DFT results

- corundum-type vanadium trioxide (V2O3) (space group #167), under an applied pressure of 9 GPa: PBEsol+DMFT electronic heat capacity coefficient 64.05 mJ/(mol K²)
- Ca2ZrO4 (space group #55): r2SCAN, quasi-harmonic to first order, at constant pressure, with the electrons' part, if any r2SCAN isobaric heat capacity at room temperature 142.8 J/(mol K)
- Ti6VBi2 (space group #189): r2SCAN E above hull 54 meV per atom, cohesive energy Ec 4.26 eV per atom, Fermi-level density of states 0.82 per eV per atom, Sommerfeld constant without mass enhancement 17.46 mJ/(mol K²), ρ 7.39 g cm⁻³, ΔHf (incl. SOC) -0.094 eV per atom
- CrB-type scandium monosilicide (ScSi): r2SCAN, harmonic first phonon band gap edge ratio from r2SCAN (upper/lower, 1 when there is no gap) 1, vibrational zero-point energy at the r²SCAN level 47.4 meV per atom, lattice vibrational entropy (r2SCAN, T = 298 K) 45.6 J/(mol K)
- Pt2NiAgCo8 (space group P2/m), +2% uniaxial strain along [010]: PBEsol+DMFT electronic heat capacity coefficient 256.2 mJ/(mol K²)
- CuInZrSe3 (space group #63): r2SCAN entropy of lattice vibrations at 50 K 49.2 J/(mol K), entropy of lattice vibrations at 100 K 112.8 J/(mol K), entropy of lattice vibrations at 200 K 201.6 J/(mol K), entropy of lattice vibrations at 298 K 258.0 J/(mol K), entropy of lattice vibrations at 600 K 361.2 J/(mol K), entropy of lattice vibrations at 1000 K 436.8 J/(mol K)
- Sc2TaRh9 (space group P4/mmm): r2SCAN E above hull 12 meV per atom, cohesive energy Ec 6.06 eV per atom, Fermi-level density of states 0.84 per eV per atom, Sommerfeld constant without mass enhancement 23.8 mJ/(mol K²), ρ 11.28 g cm⁻³, ΔHf (incl. SOC) -0.642 eV per atom
- Cu2In2Sn (space group #15): r2SCAN E above hull 98 meV per atom, cohesive energy Ec 3.12 eV per atom, Fermi-level density of states 0.31 per eV per atom, Sommerfeld constant without mass enhancement 3.60 mJ/(mol K²), ρ 7.83 g cm⁻³, ΔHf (incl. SOC) 0.049 eV per atom
- MnAlSi (space group P4/nmm), (001) surface, 11.4 Å film: PBEsol+DMFT electronic heat capacity coefficient 30.81 mJ/(mol K²)
- Cu3SbS4 (space group Pmn21): r2SCAN E above hull 21 meV per atom, cohesive energy Ec 3.56 eV per atom, Fermi-level density of states 0.03 per eV per atom, Sommerfeld constant without mass enhancement 0.64 mJ/(mol K²), ρ 4.73 g cm⁻³, ΔHf (incl. SOC) -0.302 eV per atom; vs lab value: Cu3SbS4 (I-42m): formation enthalpy -248 kJ/mol (powder, 298 K, EMF); Cu3SbS4 (famatinite, I-42m): density 4.66 g/cm³
- LaFeGe3 (space group #107): PBEsol+DMFT electronic heat capacity coefficient 6.750 mJ/(mol K²)
- MoNi5Pt6 (space group #65): r2SCAN E above hull 13 meV per atom, cohesive energy Ec 5.42 eV per atom, Fermi-level density of states 0.94 per eV per atom, Sommerfeld constant without mass enhancement 26.5 mJ/(mol K²), ρ 16.07 g cm⁻³, ΔHf (incl. SOC) -0.169 eV per atom